DFT results

## monoclinic CaLa3C (P21/c, monoclinic)
r2SCAN results
formation energy: -0.1 eV per atom

## Co2FeAl (Fm-3m)
r2SCAN results
formation energy: -0.4 eV per atom
measured: Co2FeAl (alloy, Pm-3m): formation enthalpy = -90 kJ/mol (298 K, high-temperature direct synthesis calorimetry)

## monoclinic GaAlB2N4 (Cm, monoclinic)
PBEsol results
formation energy: -0.9 eV per atom

## K3BrCl2 (Immm)
optB86b-vdW results
formation energy: -2.1 eV per atom

## rhombohedral V3Mo3Sb2 (R32, rhombohedral)
r2SCAN results
formation energy: -0.2 eV per atom

## triclinic Ag5Au4Zn2 (P-1, triclinic)
r2SCAN results
formation energy: -0.1 eV per atom

## tetragonal Sn2SbTe (I41/amd, tetragonal)
r2SCAN+rVV10 results
formation energy: -0.1 eV per atom

## hexagonal ScCoGe (P-62m, hexagonal)
r2SCAN results
formation energy: -0.7 eV per atom

## tetragonal Sc4FePd3 (P4/mmm, tetragonal)
r2SCAN results
formation energy: -0.7 eV per atom

## tetragonal Sc2TiN3 (I4/mmm, tetragonal)
r2SCAN results
formation energy: -2.1 eV per atom

## trigonal Al6Se5S (P3m1, trigonal)
rev-vdW-DF2 results
formation energy: -0.8 eV per atom

## matlockite-type SrClF
HSEsol results
formation energy: -3.5 eV per atom

## CdIn2GeN4 (I-42m)
PBEsol results
formation energy: 0.0 eV per atom

## trigonal SrMg2P2 (P-3m1, trigonal)
r2SCAN results
formation energy: -1.2 eV per atom

## monoclinic Ba3Pd2Cu2 (C2/m, monoclinic)
r2SCAN results
formation energy: -0.3 eV per atom

## orthorhombic Ru2Ge (Pnma, orthorhombic)
r2SCAN results
formation energy: -0.1 eV per atom

## orthorhombic La3NAs2 (Immm, orthorhombic)
r2SCAN results
formation energy: -1.6 eV per atom

## Ca2ScTaO6 (P4/mmm)
HSE06 results
formation energy: -3.2 eV per atom

## Ni3N2 (R-3c)
PBEsol results
formation energy: 0.4 eV per atom

## tetragonal Y2Fe3Si5 (P4/mnc, tetragonal)
r2SCAN results
formation energy: -0.6 eV per atom

## orthorhombic VFeAs2 (Pbcn, orthorhombic), without spin polarization
r2SCAN results
formation energy: -0.2 eV per atom

## rhombohedral BaSr6Ga4HfTa4O24 (R3, rhombohedral)
r2SCAN results
formation energy: -3.0 eV per atom

## Mn4Al4Si3 (I4/mmm)
r2SCAN results
formation energy: -0.2 eV per atom

## AgAsSe2 (R-3m)
r2SCAN+D3 results
formation energy: -0.1 eV per atom
measured: AgAsSe2 (phase not stated): formation enthalpy = -54.4 kJ/mol (298 K, EMF)